Simulation summary

intermetallic ZrCu2Al5 (I4/mmm, no. 139) / DFT (r2SCAN) / shear modulus G 79 GPa / elastic modulus (E) 194 GPa
hafnium titanium nitride (HfTi4N5) (R-3m, no. 166) / DFT (r2SCAN) / shear modulus G 180 GPa / elastic modulus (E) 444 GPa [experiment: Ti0.8Hf0.2N (alloy, Fm-3m): Young's modulus 447 GPa (film, Berkovich nanoindentation)]
BrEuHS (P6_3mc, no. 186) / r²SCAN+rVV10 / shear modulus G 6 GPa / elastic modulus (E) 16 GPa
intermetallic In2SnBi2 (C2/m, no. 12) / r²SCAN+rVV10 / shear modulus G 7.7 GPa / elastic modulus (E) 22.0 GPa / Poisson ratio (ν) 0.42 / density 8.74 g/cm³ / bulk modulus B 46.2 GPa / elastic anisotropy index Aᵁ 10
indium rhodium sulfide (InRhS3) (I4_1/amd, no. 141) / DFT (r2SCAN) / shear modulus G 32 GPa / elastic modulus (E) 84 GPa
intermetallic V5Au (P-3c1, no. 165) / DFT (r2SCAN) / shear modulus G 91 GPa / elastic modulus (E) 230 GPa
Mn13Ge2I24 (P-1) / r²SCAN+U+rVV10 / shear modulus G 9 GPa / elastic modulus (E) 23 GPa
CoGa2Ir2MnTi2 (P-4m2, no. 115) / DFT (r2SCAN) / shear modulus G 71.4 GPa / elastic modulus (E) 189 GPa / Poisson ratio (ν) 0.33 / density 10.9 g/cm³ / bulk modulus B 182 GPa / elastic anisotropy index Aᵁ 2.9
zirconium titanium nitride (Zr4TiN5) (I4/m, no. 87) / DFT (r2SCAN) / shear modulus G 159 GPa / elastic modulus (E) 396 GPa
PdTiO3 (R-3) / r²SCAN+U / shear modulus G 67 GPa / elastic modulus (E) 180 GPa
intermetallic Mg3ZnGa12 (P4/mmm, no. 123) / DFT (r2SCAN) / shear modulus G 6.4 GPa / elastic modulus (E) 18.6 GPa / Poisson ratio (ν) 0.45 / density 5.75 g/cm³ / bulk modulus B 59.6 GPa / elastic anisotropy index Aᵁ 9.3
scandium iron telluride (Sc6FeTe2) (P-62m, no. 189) / DFT (r2SCAN) / shear modulus G 42 GPa / elastic modulus (E) 106 GPa
rock-salt yttrium monoselenide / DFT (r2SCAN) / shear modulus G 35.2 GPa / elastic modulus (E) 92.7 GPa / Poisson ratio (ν) 0.32 / density 5.84 g/cm³ / bulk modulus B 84.7 GPa / elastic anisotropy index Aᵁ 4.6 [experiment: bulk modulus 82 GPa]
intermetallic CaLa2Ga2 (P4/mbm, no. 127) / DFT (r2SCAN) / shear modulus G 23.4 GPa / elastic modulus (E) 60.1 GPa / Poisson ratio (ν) 0.28 / density 5.10 g/cm³ / bulk modulus B 46.3 GPa / elastic anisotropy index Aᵁ 1.2
disilver dichromate (Ag2Cr2O7) (P-1, no. 2) / DFT (r2SCAN) / shear modulus G 14.3 GPa / elastic modulus (E) 38.7 GPa / Poisson ratio (ν) 0.35 / density 4.91 g/cm³ / bulk modulus B 36.6 GPa / elastic anisotropy index Aᵁ 2.8 [experiment: density 4.77 g/cm³]
intermetallic BaIr6Al12 (R-3m, no. 166) / DFT (r2SCAN) / shear modulus G 61.7 GPa / elastic modulus (E) 159 GPa / Poisson ratio (ν) 0.29 / density 8.21 g/cm³ / bulk modulus B 124 GPa / elastic anisotropy index Aᵁ 0.37
intermetallic V2MnCo (P4/mmm, no. 123) / DFT (r2SCAN) / shear modulus G 108 GPa / elastic modulus (E) 272 GPa / Poisson ratio (ν) 0.26 / density 7.52 g/cm³ / bulk modulus B 187 GPa / elastic anisotropy index Aᵁ 0.06
pseudowollastonite-type BaGeO3 (C2/c) / DFT (r2SCAN) / shear modulus G 30.1 GPa / elastic modulus (E) 77.9 GPa / Poisson ratio (ν) 0.29 / density 4.68 g/cm³ / bulk modulus B 60.9 GPa / elastic anisotropy index Aᵁ 0.44 [experiment: BaGeO3 (hexagonal): density 4.73 g/cm³]
beryllium monosulfide (BeS) (R3m, no. 160) / DFT (r2SCAN) / shear modulus G 70.0 GPa / elastic modulus (E) 169 GPa / Poisson ratio (ν) 0.21 / density 2.36 g/cm³ / bulk modulus B 97.5 GPa / elastic anisotropy index Aᵁ 0.27 [experiment: BeS (F-43m): bulk modulus 105 GPa; BeS (cubic, F-43m): density 2.36 g/cm³ (298 K)]
intermetallic Sc3Rh2Ga9 (Immm, no. 71) / DFT (r2SCAN) / shear modulus G 65 GPa / elastic modulus (E) 164 GPa
lead magnesium mercury sulfide (PbMg18Hg17S36) (C2, no. 5) / DFT (r2SCAN) / shear modulus G 15 GPa / elastic modulus (E) 43 GPa
intermetallic La3AgZn (Cmcm, no. 63) / DFT (r2SCAN) / shear modulus G 20.3 GPa / elastic modulus (E) 51.4 GPa / Poisson ratio (ν) 0.27 / density 6.65 g/cm³ / bulk modulus B 36.6 GPa / elastic anisotropy index Aᵁ 0.61
ErNi2Ge2 (I4/mmm) / DFT (r2SCAN) / shear modulus G 53.2 GPa / elastic modulus (E) 141 GPa / Poisson ratio (ν) 0.32 / density 9.15 g/cm³ / bulk modulus B 134 GPa / elastic anisotropy index Aᵁ 0.22
BLaMn2Si2 (P4/mmm, no. 123) / DFT (r2SCAN) / shear modulus G 87.6 GPa / elastic modulus (E) 208 GPa / Poisson ratio (ν) 0.19 / density 5.57 g/cm³ / bulk modulus B 110 GPa / elastic anisotropy index Aᵁ 0.04